Simulation summary

formula	symmetry	system	lab value	method	remark	result
orthorhombic W3FeB4	Pmm2, No. 25	-	-	r2SCAN meta-GGA	-	electric field gradient (EFG) Vzz at iron nuclei 3.62 ×10²¹ V/m²; Fe quadrupolar asymmetry parameter ηQ 0.50
monoclinic CoSi3P3	P2_1, No. 4	-	-	r2SCAN meta-GGA	-	refractive index for light polarized along the b axis 3.984; refractive index for light polarized at θ = 81° from z and φ = 0° from x 4.036; refractive index for light polarized at θ = 9° from z and φ = 180° from x 4.095
tetragonal TiCoNi2Al4	P4/mmm, No. 123	Hf-for-Ti substitution (HfTi), 1 of 4 replaced	-	DFT (PBEsol)	-	ΔE_sub 0.4 eV
tetragonal Ni3Pt4Zn	I4/mmm, No. 139	-	-	r2SCAN meta-GGA	-	L* value 84; CIELAB a* 1; CIELAB yellow-blue coordinate b* 1; CIE 1976 a,b chroma 1
monoclinic La2AuP2O	C2/m, No. 12	-	-	HSE06 + spin-orbit coupling	-	intrinsic S at T = 300 K (DOS scattering model) -34 μV K⁻¹; intrinsic S at T = 600 K (DOS scattering model) 56 μV K⁻¹; intrinsic S at T = 900 K (DOS scattering model) 81 μV K⁻¹
HfNI/MoSe2 bilayer	-	-	-	r2SCAN+rVV10 with HSE06 band edges	this method failed a lab check: barrier for holes	valence band offset (MoSe2 relative to HfNI) -0.379 eV
triclinic KYP2S6	P-1, No. 2	-	-	r2SCAN meta-GGA	-	distance to the convex hull 0.0 meV per atom; cohesive energy of the solid 4.08 eV per atom; density 2.64 g/cm3
Ca2IrPd3Si4	P-4m2	-	-	r2SCAN meta-GGA	-	Bader partial charge averaged over Ca sites 1.42 e; Bader partial charge averaged over Ir sites -1.52 e; Bader partial charge averaged over Pd sites -1.07 e; Bader partial charge averaged over Si sites 0.48 e
BiTa2O6F	Imma	-	-	r2SCAN meta-GGA	-	magnetic moment per atom 0.0 Bohr magnetons per atom
IrAgCu6	P4/mmm	neutral Cu-on-Ag antisite, 32-atom cell	-	HSE06 hybrid DFT	-	DOS near EF (about ±0.4 eV) 0.311 states/eV per atom
c-boron nitride	-	under uniaxial strain of +2% in the [001] direction	BN (hexagonal (layered), P63/mmc): smallest direct gap 6.42 eV (film, 300 K, photocurrent excitation spectroscopy)	HSE06 hybrid DFT	-	calculated direct band gap 10.32 eV
selenium replacing germanium or silicon at the interface of PtSi(110) on Si0.5Ge0.5(111)	-	1.25 x 10^14 cm^-2	-	HSE06 hybrid DFT	the Fermi level reaches a band edge; an idealized interface; the same calculation in r2SCAN failed its lab check	n-SBH shift relative to the undoped interface -0.23 eV
Ba2ReO5	Pnma	-	-	r2SCAN meta-GGA	-	first moment of the normalized phonon density of states 291 cm^-1; Debye temperature from the first moment of the phonon density of states 559 K; max. phononic bandgap width 84 cm^-1; ZPVE 54.2 meV per atom; specific heat at constant volume at 298 K 0.302 J/g·K
monoclinic potassium nitrite	P2_1/c, No. 14	-	KNO2 (phase not stated): density 1915 kg/m³, or 1.915 g/cm³ (298 K)	r2SCAN meta-GGA	-	distance to the convex hull 16 meV per atom; cohesive energy of the solid 3.81 eV per atom; density 2.01 g/cm3
tetragonal LaFe2GeSi	I4mm, No. 107	-	-	r2SCAN meta-GGA	-	electric field gradient (EFG) Vzz at germanium nuclei 7.32 ×10²¹ V/m²; Ge quadrupolar asymmetry parameter ηQ 0.00; unsigned quadrupole coupling constant (QCC) of Ge 34.7 MHz; Ge NQR frequency ν_NQR (highest line) 5.78 MHz; electric field gradient (EFG) Vzz at silicon nuclei 3.67 ×10²¹ V/m²; Si quadrupolar asymmetry parameter ηQ 0.00
CaCr2S4	Imma	-	-	HSE06 hybrid DFT	-	calculated electronic band gap 1.8 eV